- Sc2O3 (Ia-3, 80 atoms per cell, powder X-ray diffraction): unit cell volume (experimental) 953.1 Å³
- Be4B (P4/nmm, Z = 2, 295 K): unit cell volume (experimental) 80.66 Å³
- NbFe2 (C14, P63/mmc, 12 atoms per cell): unit cell volume (experimental) 159.4 Å³
- CsB9H5CBr5 (P4/nmm, 42 atoms per cell, 150 K, diffraction): unit cell volume (experimental) 744.6 Å³